F₃Li₄MnO₂ (C2/m, monoclinic) was studied in DFT-r2SCAN, where its ρ equals 3.36 g/cm^3, its ΔE vs. competing phases equals 15 meV/atom and its crystal binding energy relative to isolated atoms equals 4.55 eV atom⁻¹. Within DFT-r2SCAN, MnSnTe₂ (I4₁/amd, tetragonal) is found to have a largest atomic magnetic moment of 4.46 μ_B, a saturation magnetisation μ_0M_s of 0.00 T and an energy of the lowest non-ferromagnetic order relative to the ferromagnetic state of -29 meV per magnetic atom. In experiments on NbAs2 (C2/m), the volume is 18.01 Å³/atom (295 K, diffraction). Within r2SCAN+rVV10, NbAs2 (C2/m) is found to have a V/N of 18 Å³/atom. In the lab, CdS (sphalerite, F-43m) at ambient pressure shows a band gap of 2.42 eV (298 K). Within DFT-HSE06, zinc-blende CdS (at 8 GPa) is found to have a calculated band gap E_g of 2.1 eV. Ir₄Mn (I4/m, tetragonal) was studied in DFT-r2SCAN, where its V/N equals 14 Å³/atom. CoMn2ReO6 (P21/c) was studied in r2SCAN+U, where its V/N equals 11 Å³/atom. Within DFT-r2SCAN, CsF₄Tl₃ (R3m, rhombohedral) is found to have a ρ of 6.95 g/cm^3, a ΔE vs. competing phases of 20 meV/atom and a crystal binding energy relative to isolated atoms of 3.41 eV atom⁻¹. Within DFT-PBEsol, Cl₃La₃Si (Pm3̄m, cubic) is found to have a minimum eigenvalue of the electron-phonon resistivity tensor ρ_e-ph at room temperature of 43.18 μΩ·cm, a resistivity anisotropy ρ_max/ρ_min of 1.00, an electron-phonon resistivity at 77 K in the Ziman approximation of 6.94 μΩ·cm, a relative temperature coefficient of the electron-phonon resistivity, d(ln ρ)/dT, at room temperature of 0.37 % per K, a τ_Drude(300 K) of 11.0 fs and a PBEsol plasma energy of 3.21 eV. Measurements on undoped SSe5Sn3 (alloy, P-3m1) find an optical gap of 1.41 eV (300 K, piezoreflectance). Within PBE+D3(BJ), the V_S⁰ defect in SSe₅Sn₃ (P3m1, trigonal) (36-atom host supercell) is found to have a calculated maximum gap around the Fermi energy of 0.367 eV and a calculated highest occupied to lowest unoccupied eigenvalue gap of 0.367 eV. Within DFT-r2SCAN, Ba₃Nb₈O₂₁ (P6₃/mcm, hexagonal) is found to have an E_f of -3.0 eV atom⁻¹. Within DFT-PBE, CdPbSe2 (P-4m2) is found to have a V/N of 35 Å³/atom. Within DFT-HSE06, LiSGaF (F₆GaLiSr) is found to have a calculated band gap E_g of 9.0 eV. Within DFT-r2SCAN, KPb₂TbTl₄ (P4/mmm, tetragonal) is found to have an E_f of -0.2 eV atom⁻¹. Within PBEsol+D3(BJ)-ATM, a sheet of TlGaTeS (R3m) (1 layer) is found to have an energy of cleavage of 0.5 J m-2. UCuGa (P63mc) was studied in DFT-r2SCAN, where its E_f equals -0.2 eV atom⁻¹. Within DFT-PBE, the GeIrNiSi(100) surface (Pmn2₁, orthorhombic) (7.1 Å thick film) is found to have a surface formation energy of 1.7 J m-2.